Task: estimate the DFT-r2SCAN result for Sc₃Ir₅Si₂ (P4/mbm, no. 127).
Answer: electrons per atom (filled shells, Sc 3d) 1.8, band centre from the Fermi level (filled shells, Sc 3d) -2.60 eV, electrons per atom (filled shells, Ir 5d) 8.1, band centre from the Fermi level (filled shells, Ir 5d) -3.20 eV, electrons per atom (filled shells, Si 3p) 2.8 and band centre from the Fermi level (filled shells, Si 3p) -5.28 eV

Task: estimate the DFT-r2SCAN result for Na4RuH6 (R-3c).
Answer: field gradient Vzz (Ru) 1.04 ×10²¹ V/m², field gradient's asymmetry (Ru) 0.00, quadrupole coupling size (Ru) 11.6 MHz, highest NQR line (Ru) 3.47 MHz, field gradient Vzz (H) 0.83 ×10²¹ V/m² and field gradient's asymmetry (H) 0.08

Task: estimate the DFT-HSE06 result for alpha-tellurium dioxide.
Answer: computed least direct gap 4.24 eV and computed band gap with spin-orbit coupling 4.08 eV
Experiment gives it a smallest direct gap of 3.79 eV (alpha-TeO2 (paratellurite), powder, diffuse reflectance spectroscopy) and a band gap of 3.58 eV (powder, 295 K, diffuse reflectance).

Q: What does DFT-r2SCAN give for Pt₃Zn₂ (P4/mmm, no. 123)?
A: The states at Fermi level with spin-orbit coupling is 0.40 per eV per atom and the cohesive energy with spin-orbit coupling is 4.15 eV/atom.

Task: estimate the DFT-HSE06 result for AgCuCdSiTe₄ (I4̄, no. 82) (+2% biaxial strain in the (110) plane) (remark: without LO-TO splitting).
Answer: top optical phonon 353 cm-1

Q: What does DFT-r2SCAN give for Zr₂GaP (P2₁/m, no. 11)?
A: The interband ε2 (0.5 eV) is 54, the interband ε2 (0.75 eV) is 43, the interband ε2 (1 eV) is 36, the interband ε2 (1.25 eV) is 30, the interband ε2 (1.5 eV) is 25 and the interband ε2 (2 eV) is 19.

Q: What does DFT-r2SCAN give for CuMgAs₂O₇ (P2₁/c, no. 14)?
A: The mean phonon frequency (Cu) is 194 cm-1, the mean phonon frequency (Mg) is 298 cm-1, the mean phonon frequency (As) is 332 cm-1 and the mean phonon frequency (O) is 471 cm-1.

Task: estimate the DFT-r2SCAN result for copper(I) sulfate (C2/c, no. 15) (at 300 K).
Answer: lattice thermal conductivity (a) 1.0 W/(m K) and lattice thermal conductivity (b) 0.55 W/(m K)

Q: What does DFT-r2SCAN give for Rb₂CaCdAs₂ (P4̄m2, no. 115) (remark: without LO-TO splitting)?
A: The top optical phonon is 233 cm-1.

Task: estimate the GW (G0W0@PBE) result for PCl5 (P21/c).
Answer: computed smallest direct gap 5.279 eV

Q: What does DFT-r2SCAN give for UTc₂Cu (P4/mmm, no. 123)?
A: The quadrupole coupling size (Cu) is 9.42 MHz and the highest NQR line (Cu) is 4.71 MHz.

Q: What does DFT-r2SCAN give for La₂FeSbO₇ (Imma, no. 74)?
A: The Neel temperature is 138 K, the mean field temperature is 296 K, the Curie Weiss temperature is -276 K, the magnon bandwidth is 33 meV, the fastest magnon speed is 17 km/s and the slowest magnon speed is 6.9 km/s.

Task: estimate the r2SCAN+rVV10 with HSE06 band edges result for a Cr atom occupying a Mo lattice site (Cr_Mo) in alpha-molybdenum trioxide.
Answer: transition level above valence band (+2/0) 0.61 eV, transition level below conduction band (+2/0) 2.66 eV, transition level above valence band (0/-1) 2.37 eV and transition level below conduction band (0/-1) 0.90 eV

Q: What does r2SCAN+U+rVV10 give for C₄H₁₄N₂O₁₀Te₂V₂ (P2₁/c, no. 14)?
A: The computed band gap is 3.27 eV.

Q: What does PET-MAD-S 1.6 (machine-learned potential) give for Rb2HfClBr5 (I4mm)?
A: The volume is 33.4 Å³/atom.

Q: What does r2SCAN+rVV10 with HSE06 band edges give for an In₂Ge₂O₇ (010)/ZnTiO₃ (0001) heterostructure?
A: The valence offset (film less substrate) is -0.17 eV and the conduction offset (film less substrate) is -1.05 eV.